Within DFT (LDA), CuIr (P-6m2) is found to have a heat of formation of 0.16 eV per atom.

Within DFT (r2SCAN), ZrCu (Cm) is found to have a crystal density of 7.40 g/cm^3, a decomposition energy ΔE_d (compound minus competing phases) of 21 meV atom⁻¹, an E_coh per atom of 4.93 eV per atom and a DOS at the Fermi level of 0.88 per eV per atom. In the lab, ZrCu (amorphous, metallic glass) shows a density of 7.33 g/cm³.

Within r2SCAN, of the electrons alone, at long wavelengths, RbLuF₄ (Cmcm) is found to have a real part of the refractive index of 1.403 and a n_max − n_min of 0.008.

Y₂C (R-3m) was studied in DFT (r2SCAN), where its mean atomic volume equals 23.2 Å^3/atom. Measurements on it find a volume of 22.71 Å³/atom (diffraction).

Within DFT (LDA), face-centered cubic Pd (shear strain of +3.38% between the [110] and [001] directions) is found to have a DOS near E_F (about ±0.2 eV) of 2.005 states/eV per atom, an average electron speed at the Fermi level of 3.077 10⁵ m/s, an unscreened plasma energy averaged over polarisation directions of 7.755 eV, a ⟨ρλ⟩ (orientational average) of 3.984 10⁻¹⁶ Ω m², a strain energy per atom of 4.166 meV atom⁻¹ and a τ_shear of 2.953 GPa. As measured, unstrained Pd (Fm-3m) has a plasma energy of 5.46 eV (Drude fit by eye to infrared optical constants).

β-PbO2 (P42/mnm) was studied in DFT (PBE), where its crystal density equals 8.94 g/cm^3, its decomposition energy ΔE_d (compound minus competing phases) equals -2 meV atom⁻¹, its E_coh per atom equals 3.86 eV per atom and its DOS at the Fermi level equals 0.09 per eV per atom. In experiments on it, the density is 9.63 g/cm³ (plattnerite, calculated from unit cell) and the cohesive energy is 970.7 kJ/mol (298.15 K, atomisation enthalpy at 298 K).

Within SevenNet-0 (machine-learned potential), hexagonal WC (P-6m2) is found to have a mean atomic volume of 10.6 Å^3/atom. As measured, it has a volume of 10.38 Å³/atom (300 K, diffraction).

Within DFT (r2SCAN), RbReO₄ (P2₁/c) is found to have a magnetization M of 0.00 Bohr magnetons per atom.